DFT results

LiNO2 in Imm2 / PBEsol / atomic volume 10 Å³/atom
Fe3LaBaO7 in P2_1 / r2SCAN+U / atomic volume 15 Å³/atom
In5N2PAs2 in Imm2 / r2SCAN / atomic volume 22 Å³/atom
Cr3AgO8 in C2/m / r2SCAN+U / atomic volume 13 Å³/atom
Mn2CsSbBr2 in Cm / r2SCAN / atomic volume 32 Å³/atom
PtHgCl6 in C2/m, ε_[001] = +1.5%, uniaxial / HSE06+D3 / atomic volume 26 Å³/atom
NiPd2AuAl4 in R-3m / r2SCAN / atomic volume 14 Å³/atom
Ga3ThCa in Cmcm / r2SCAN / atomic volume 24 Å³/atom
Ni7Cr3 in C2/m / r2SCAN / atomic volume 11 Å³/atom
C7H9N3O4 in P-1 / r2SCAN+rVV10 / atomic volume 9 Å³/atom; vs experiment: volume = 9.62 Å³/atom (298 K, diffraction)
FePbTl2Br6 in P-1 / r2SCAN+U+rVV10 / atomic volume 32 Å³/atom
C6H10HgO2 in P2_1/c / r2SCAN+rVV10 / atomic volume 9 Å³/atom; vs experiment: volume = 10.07 Å³/atom (173 K, diffraction)
TcTlLiF6 in P-31c / r2SCAN / atomic volume 16 Å³/atom
VCa2O4 in Pbam / HSE06 / atomic volume 12 Å³/atom
NbLa3O7 in C222_1 / r2SCAN / atomic volume 15 Å³/atom; vs experiment: NbLa3O7 (Cmcm): volume = 15.01 Å³/atom (diffraction)
Hf2Zr5B4N4 in R-3m / PBEsol / atomic volume 12 Å³/atom
Ga2AgSc2 in P4/mbm / BEEF-vdW / atomic volume 19 Å³/atom
In2Pt7Sr3 in R-3m / r2SCAN / atomic volume 20 Å³/atom
La3SbP2 in Immm / r2SCAN+rVV10 / atomic volume 30 Å³/atom
In4HgSb4Se in R3m / HISS / atomic volume 33 Å³/atom
ScSbTe3 in Pnma / r2SCAN+D4 / atomic volume 33 Å³/atom
Hf2GaB2Bi in Imm2 / PBEsol / atomic volume 16 Å³/atom
Ni3RuCu3Mo in Pmm2 / r2SCAN / atomic volume 12 Å³/atom
FePtNi10 in C2/m, -1.6% uniaxial strain along [010] / PBEsol / atomic volume 11 Å³/atom
SnGe2Pb2 in Imm2 / PBEsol / atomic volume 32 Å³/atom
RuScB4 in Cmmm / r2SCAN / atomic volume 9 Å³/atom
C7H3ClN2O2 in P-1, external pressure of 1.5 GPa / HSE06+D3(BJ) / atomic volume 11 Å³/atom; vs experiment: C7H3ClN2O2 (P-1) at ambient pressure: volume = 12.91 Å³/atom (294 K, diffraction)
Cu2MnZr8(PO4)12 in P-1 / r2SCAN+U / atomic volume 14 Å³/atom
AlPd6Fe2 in Fmmm / r2SCAN / atomic volume 14 Å³/atom
SnGa2MgN4 in Pmm2 / SevenNet-l3i5 (machine-learned potential) / atomic volume 13 Å³/atom
Zr2TiWS8 in C2/m / HSEsol / atomic volume 20 Å³/atom
Nb2Pd3 in Immm / HSE06 / atomic volume 16 Å³/atom